Simulation summary

formula, space group, functional, remark, result, lab value
SrBe2N2, I4/mcm, PET-OMAD-S (machine-learned potential), "doubtful: differences from other cells or methods may come from unequal k-meshes, smearings or other settings", linear CTE α_avg (300 K) 10.42 10⁻⁶/K; α_⊥c(300 K) 1.519 10⁻⁶/K; CTE ∥ c at 300 K 28.23 10⁻⁶/K; macroscopic Grüneisen parameter at 300 K 1.225; molar heat capacity at constant pressure and 300 K 80.00 J/(mol K); third-law entropy at 298.15 K 74.35 J/(mol K), -
NbAl3, R-3m, r²SCAN, -, linear CTE α_avg (300 K) 10.80 10⁻⁶/K; macroscopic Grüneisen parameter at 300 K 1.832; molar heat capacity at constant pressure and 300 K 91.20 J/(mol K); third-law entropy at 298.15 K 97.84 J/(mol K), -
α-Sc, -, PET-OMAD-S (machine-learned potential), -, linear CTE α_avg (300 K) 8.135 10⁻⁶/K; macroscopic Grüneisen parameter at 300 K 0.705; molar heat capacity at constant pressure and 300 K 23.97 J/(mol K); third-law entropy at 298.15 K 34.76 J/(mol K), "linear thermal expansion coefficient = 10.2 10⁻⁶/K (α, close-packed hexagonal, polycrystal, 297 K), Grüneisen parameter = 1.17, heat capacity = 6.09 cal/(mol K) (close-packed hexagonal), standard entropy = 8.28 cal/(mol K) (α, 298 K)"
cubic KNaSe, F4̄3m, PET-OMAD-S (machine-learned potential), -, linear CTE α_avg (300 K) 34.82 10⁻⁶/K; macroscopic Grüneisen parameter at 300 K 1.674; molar heat capacity at constant pressure and 300 K 76.62 J/(mol K); third-law entropy at 298.15 K 127.77 J/(mol K), -
monoclinic Sc₂TiGeO₇, Cm, PET-OMAD-S (machine-learned potential), -, linear CTE α_avg (300 K) 3.461 10⁻⁶/K; macroscopic Grüneisen parameter at 300 K 0.584; molar heat capacity at constant pressure and 300 K 204.5 J/(mol K); third-law entropy at 298.15 K 197.6 J/(mol K), -
cubic YAl, Pm3̄m, r²SCAN, -, linear CTE α_avg (300 K) 12.37 10⁻⁶/K; macroscopic Grüneisen parameter at 300 K 1.470; molar heat capacity at constant pressure and 300 K 47.88 J/(mol K); third-law entropy at 298.15 K 64.80 J/(mol K), -
PtS, P42/mmc, r²SCAN, -, linear CTE α_avg (300 K) 3.903 10⁻⁶/K; macroscopic Grüneisen parameter at 300 K 0.831; molar heat capacity at constant pressure and 300 K 43.32 J/(mol K); third-law entropy at 298.15 K 55.94 J/(mol K), "heat capacity = 10.37 cal/(mol K) (298 K), standard entropy = 55.1 J/(mol K) (cooperite, 298.15 K)"
NiPt3Si8, Pm-3m, PBEsol, -, linear CTE α_avg (300 K) 9.246 10⁻⁶/K; macroscopic Grüneisen parameter at 300 K 1.771; molar heat capacity at constant pressure and 300 K 271.3 J/(mol K); third-law entropy at 298.15 K 315.4 J/(mol K), -
tetragonal CuO, P4₂/mmc, r²SCAN, -, linear CTE α_avg (300 K) 3.714 10⁻⁶/K; macroscopic Grüneisen parameter at 300 K 0.538; molar heat capacity at constant pressure and 300 K 41.36 J/(mol K); third-law entropy at 298.15 K 44.80 J/(mol K), "CuO (C2/c): linear thermal expansion coefficient = 9.3 10⁻⁶/K (293 to 873 K), heat capacity = 42.3 J/(mol K) (298 K); CuO (phase not stated): standard entropy = 42.6 J/(mol K) (from free-energy function at 298.15 K)"
pyrite-type MgO₂, -, r²SCAN, -, linear CTE α_avg (300 K) 8.068 10⁻⁶/K; macroscopic Grüneisen parameter at 300 K 1.131; molar heat capacity at constant pressure and 300 K 53.52 J/(mol K); third-law entropy at 298.15 K 40.89 J/(mol K), -
B2 ZnY, Pm-3m, PBEsol, -, linear CTE α_avg (300 K) 12.11 10⁻⁶/K; macroscopic Grüneisen parameter at 300 K 1.257; molar heat capacity at constant pressure and 300 K 50.62 J/(mol K); third-law entropy at 298.15 K 83.98 J/(mol K), -
VCr, Pm-3m, r²SCAN, -, linear CTE α_avg (300 K) 7.194 10⁻⁶/K; macroscopic Grüneisen parameter at 300 K 1.660; molar heat capacity at constant pressure and 300 K 46.00 J/(mol K); third-law entropy at 298.15 K 48.22 J/(mol K), -
rhombohedral IrF₃, R3̄c, PET-OMAD-S (machine-learned potential), -, linear CTE α_avg (300 K) 11.16 10⁻⁶/K; macroscopic Grüneisen parameter at 300 K 0.737; molar heat capacity at constant pressure and 300 K 80.40 J/(mol K); third-law entropy at 298.15 K 89.00 J/(mol K), -
tetragonal ordered CuIn₀.₅Ga₀.₅Se₂, I4̄, r²SCAN, -, linear CTE α_avg (300 K) 8.764 10⁻⁶/K; macroscopic Grüneisen parameter at 300 K 1.008; molar heat capacity at constant pressure and 300 K 95.84 J/(mol K); third-law entropy at 298.15 K 152.00 J/(mol K), -
tetragonal CdSnSe₂, P4/mmm, r²SCAN, -, linear CTE α_avg (300 K) 21.85 10⁻⁶/K; macroscopic Grüneisen parameter at 300 K 2.413; molar heat capacity at constant pressure and 300 K 102.92 J/(mol K); third-law entropy at 298.15 K 183.56 J/(mol K), -
hexagonal MoAs, P6̄m2, PBEsol, -, linear CTE α_avg (300 K) 6.157 10⁻⁶/K; macroscopic Grüneisen parameter at 300 K 1.510; molar heat capacity at constant pressure and 300 K 46.48 J/(mol K); third-law entropy at 298.15 K 54.02 J/(mol K), -
ilmenite-type MgGeO₃, -, PBEsol, -, linear CTE α_avg (300 K) 7.490 10⁻⁶/K; α_⊥c(300 K) 6.679 10⁻⁶/K; CTE ∥ c at 300 K 9.113 10⁻⁶/K; macroscopic Grüneisen parameter at 300 K 1.300; molar heat capacity at constant pressure and 300 K 90.30 J/(mol K); third-law entropy at 298.15 K 71.20 J/(mol K), "linear thermal expansion coefficient = 7.77 10⁻⁶/K (333 K, X-ray powder diffraction), linear thermal expansion coefficient = 6.84 10⁻⁶/K (in the basal plane, 315 K, X-ray powder diffraction); MgGeO3 (phase not stated): standard entropy = 70.5 J/(mol K) (298 K)"
cubic AgAu₃In₈, Pm3̄m, r²SCAN, -, linear CTE α_avg (300 K) 20.55 10⁻⁶/K; macroscopic Grüneisen parameter at 300 K 2.264; molar heat capacity at constant pressure and 300 K 309.0 J/(mol K); third-law entropy at 298.15 K 565.3 J/(mol K), -
pyrite-type MgTe₂, -, r²SCAN, -, linear CTE α_avg (300 K) 13.99 10⁻⁶/K; macroscopic Grüneisen parameter at 300 K 1.303; molar heat capacity at constant pressure and 300 K 73.05 J/(mol K); third-law entropy at 298.15 K 120.39 J/(mol K), -
cubic CdSe, Fm3̄m, PBEsol, -, linear CTE α_avg (300 K) 20.80 10⁻⁶/K; macroscopic Grüneisen parameter at 300 K 2.471; molar heat capacity at constant pressure and 300 K 51.40 J/(mol K); third-law entropy at 298.15 K 90.44 J/(mol K), "CdSe (P63mc): linear thermal expansion coefficient = 3.8 10⁻⁶/K (300 K); CdSe (wurtzite, P63mc): heat capacity = 48.8 J/(mol K) (298 K); CdSe (α, P63mc): standard entropy = 84.5 J/(mol K) (single crystal, 298.15 K, vapour pressure)"
monoclinic MgCN₂, C2/m, r²SCAN, -, linear CTE α_avg (300 K) 10.47 10⁻⁶/K; macroscopic Grüneisen parameter at 300 K 1.262; molar heat capacity at constant pressure and 300 K 64.60 J/(mol K); third-law entropy at 298.15 K 54.52 J/(mol K), -
Co2Si3Ge, Pn-3m, r²SCAN, -, linear CTE α_avg (300 K) 9.143 10⁻⁶/K; macroscopic Grüneisen parameter at 300 K 1.815; molar heat capacity at constant pressure and 300 K 133.38 J/(mol K); third-law entropy at 298.15 K 136.08 J/(mol K), -
Mg2AsN3, Cmc21, r²SCAN, -, linear CTE α_avg (300 K) 4.394 10⁻⁶/K; macroscopic Grüneisen parameter at 300 K 0.792; molar heat capacity at constant pressure and 300 K 102.96 J/(mol K); third-law entropy at 298.15 K 83.76 J/(mol K), -
monoclinic ordered Ba₀.₅Sr₀.₅Mg₂As₂, C2/m, PET-OMAD-S (machine-learned potential), -, linear CTE α_avg (300 K) 14.75 10⁻⁶/K; macroscopic Grüneisen parameter at 300 K 1.354; molar heat capacity at constant pressure and 300 K 119.60 J/(mol K); third-law entropy at 298.15 K 170.55 J/(mol K), -
cubic ordered YSb₀.₇₅As₀.₂₅, Pm3̄m, PET-OMAD-S (machine-learned potential), -, linear CTE α_avg (300 K) 12.37 10⁻⁶/K; macroscopic Grüneisen parameter at 300 K 1.584; molar heat capacity at constant pressure and 300 K 49.02 J/(mol K); third-law entropy at 298.15 K 77.92 J/(mol K), -
monoclinic Cu₃Sc₂InO₆, C2/m, r²SCAN, -, linear CTE α_avg (300 K) 2.934 10⁻⁶/K; macroscopic Grüneisen parameter at 300 K 0.481; molar heat capacity at constant pressure and 300 K 238.0 J/(mol K); third-law entropy at 298.15 K 272.2 J/(mol K), -
rhombohedral GaAlO₃, R3̄, r²SCAN, -, linear CTE α_avg (300 K) 5.896 10⁻⁶/K; α_⊥c(300 K) 5.398 10⁻⁶/K; CTE ∥ c at 300 K 6.893 10⁻⁶/K; macroscopic Grüneisen parameter at 300 K 1.394; molar heat capacity at constant pressure and 300 K 85.85 J/(mol K); third-law entropy at 298.15 K 64.50 J/(mol K), -
HfGeO4, I41/a, PET-OMAD-S (machine-learned potential), -, linear CTE α_avg (300 K) 4.859 10⁻⁶/K; macroscopic Grüneisen parameter at 300 K 1.117; molar heat capacity at constant pressure and 300 K 109.62 J/(mol K); third-law entropy at 298.15 K 102.66 J/(mol K), -
cubic Cr, Im3̄m, PBEsol, -, linear CTE α_avg (300 K) 6.289 10⁻⁶/K; macroscopic Grüneisen parameter at 300 K 1.612; molar heat capacity at constant pressure and 300 K 22.54 J/(mol K); third-law entropy at 298.15 K 22.08 J/(mol K), "linear thermal expansion coefficient = 6.12 10⁻⁶/K (bcc), Grüneisen parameter = 1.3, heat capacity = 23.4 J/(mol K) (standard conditions), standard entropy = 23.8 J/(mol K) (298.15 K, evaluated compilation)"
Ru3TiAl2, P-3m1, r²SCAN, -, linear CTE α_avg (300 K) 6.972 10⁻⁶/K; macroscopic Grüneisen parameter at 300 K 1.720; molar heat capacity at constant pressure and 300 K 137.58 J/(mol K); third-law entropy at 298.15 K 152.64 J/(mol K), -
cubic CoAl₂, Fm3̄m, PET-OMAD-S (machine-learned potential), -, linear CTE α_avg (300 K) 2.477 10⁻⁶/K; macroscopic Grüneisen parameter at 300 K 0.336; molar heat capacity at constant pressure and 300 K 66.72 J/(mol K); third-law entropy at 298.15 K 73.47 J/(mol K), -
cubic Zr₄C₃P, Pm3̄m, r²SCAN, -, linear CTE α_avg (300 K) 8.492 10⁻⁶/K; macroscopic Grüneisen parameter at 300 K 2.170; molar heat capacity at constant pressure and 300 K 165.84 J/(mol K); third-law entropy at 298.15 K 168.56 J/(mol K), -